{"compound": "trigonal Ac3FeGa2O9", "space_group": "P-3m1, No. 164", "method": "r2SCAN+U", "calculated VBM–CBM gap [eV]": 2.44}
{"compound": "orthorhombic Ge5Si2C", "space_group": "Cmm2, No. 35", "method": "SCAN+rVV10", "calculated VBM–CBM gap [eV]": 0.00}
{"compound": "triclinic C14H28N2O6", "space_group": "P-1, No. 2", "method": "HSE06 hybrid DFT", "calculated VBM–CBM gap [eV]": 6.81}
{"compound": "HfTiN2", "space_group": "R-3m", "system": "(11-20) surface, 4.6 Å film", "method": "PBEsol+DMFT", "calculated VBM–CBM gap [eV]": 0.00}
{"compound": "monoclinic LaRhPdSn2", "space_group": "P21/m, No. 11", "method": "r2SCAN meta-GGA", "calculated VBM–CBM gap [eV]": 0.00}
{"compound": "Mo4SSe3Te4", "space_group": "Cm", "system": "at 8 GPa", "method": "rev-vdW-DF2", "remark": "doubtful: the gap is so narrow that the bands may be crossed or inverted", "calculated VBM–CBM gap [eV]": 0.13}
{"compound": "rhombohedral NaScTe2", "space_group": "R-3m, No. 166", "method": "HSE06 hybrid DFT", "calculated VBM–CBM gap [eV]": 1.45, "expt.": "band gap 1.2 eV (powder, optical absorption)"}
{"compound": "monoclinic Ag23RhSnSb7O32", "space_group": "C2, No. 5", "method": "r2SCAN meta-GGA", "calculated VBM–CBM gap [eV]": 0.00}
{"compound": "tetragonal TiVGe", "space_group": "I4/mmm, No. 139", "method": "optB88-vdW", "calculated VBM–CBM gap [eV]": 0.00}
{"compound": "α-cristobalite beryllium difluoride(001) slab", "system": "8.3 Å film", "method": "HSE12", "calculated VBM–CBM gap [eV]": 9.65}
{"compound": "tetragonal MnCoZn2", "space_group": "P4/mmm, No. 123", "method": "HSEsol", "calculated VBM–CBM gap [eV]": 0.00}
{"compound": "Cs4PbGe3Cl12", "space_group": "Im-3m", "method": "HSE06 hybrid DFT", "calculated VBM–CBM gap [eV]": 1.60}
{"compound": "cubic Li6NiF8", "space_group": "Fm-3m, No. 225", "method": "HSE06 hybrid DFT", "calculated VBM–CBM gap [eV]": 6.71}
{"compound": "monoclinic Cs2TlF5", "space_group": "C2/m, No. 12", "method": "HSE06 hybrid DFT", "calculated VBM–CBM gap [eV]": 5.05}
{"compound": "cubic Y3LuAl4", "space_group": "Im-3m, No. 229", "method": "GGA-PBEsol", "calculated VBM–CBM gap [eV]": 0.00}
{"compound": "monoclinic ordered In2Te3.5Se1.5", "space_group": "Pm, No. 6", "method": "G0W0 with spin-orbit coupling", "calculated VBM–CBM gap [eV]": 1.77}
{"compound": "monoclinic BaAuO2", "space_group": "C2/m, No. 12", "method": "HSE06 hybrid DFT", "calculated VBM–CBM gap [eV]": 2.81}
{"compound": "SrHf15O31", "space_group": "P1", "method": "HSE06 hybrid DFT", "calculated VBM–CBM gap [eV]": 4.80}
{"compound": "Ni0.25Co0.75TiO3", "space_group": "R-3", "system": "random alloy", "method": "HSE06 hybrid DFT", "calculated VBM–CBM gap [eV]": 3.64}
{"compound": "BaLaCuTeS2", "space_group": "Cmcm", "method": "r2SCAN+rVV10", "calculated VBM–CBM gap [eV]": 1.19}
{"compound": "tetragonal Ca4AsSbO", "space_group": "I4mm, No. 107", "system": "+0.8% biaxial strain in the (100) plane", "method": "evGW@r2SCAN", "calculated VBM–CBM gap [eV]": 2.61}
{"compound": "monoclinic AgAs15O40", "space_group": "C2, No. 5", "method": "HSE06 hybrid DFT", "calculated VBM–CBM gap [eV]": 2.06}
{"compound": "monoclinic La3Pt2Si4", "space_group": "C2/m, No. 12", "method": "r2SCAN meta-GGA", "calculated VBM–CBM gap [eV]": 0.00}
{"compound": "triclinic PtAuF6", "space_group": "P-1, No. 2", "method": "HSE06 hybrid DFT", "calculated VBM–CBM gap [eV]": 2.39}
{"compound": "rhombohedral Al3B2P3As2", "space_group": "R3m, No. 160", "method": "M05", "calculated VBM–CBM gap [eV]": 2.05}
{"compound": "Ga2ZrO3", "space_group": "P-31m", "method": "r2SCAN meta-GGA", "calculated VBM–CBM gap [eV]": 0.00}
{"compound": "triclinic ordered Pb2Cd0.5Hg0.5S2Se", "space_group": "P1, No. 1", "method": "HSE12", "calculated VBM–CBM gap [eV]": 1.29}
{"compound": "orthorhombic SrYAuTe2Se", "space_group": "Cmcm, No. 63", "method": "HSE06 hybrid DFT", "calculated VBM–CBM gap [eV]": 1.38}
{"compound": "monoclinic Nd(SO4)(OH) (neodymium sulfate hydroxide)", "space_group": "P21/c, No. 14", "method": "HSE06 hybrid DFT", "remark": "4f levels left out", "calculated VBM–CBM gap [eV]": 7.38}
{"compound": "BaGe2Br6", "space_group": "C2/m", "method": "r2SCAN+rVV10", "calculated VBM–CBM gap [eV]": 2.24}
{"compound": "trigonal In2AlAs2Sb", "space_group": "P-3m1, No. 164", "system": "on the lattice of In2AlP2Sb", "method": "r2SCAN meta-GGA", "calculated VBM–CBM gap [eV]": 0.00}
{"compound": "orthorhombic HfTi2AlN", "space_group": "Cmcm, No. 63", "method": "HSE06 hybrid DFT", "calculated VBM–CBM gap [eV]": 0.00}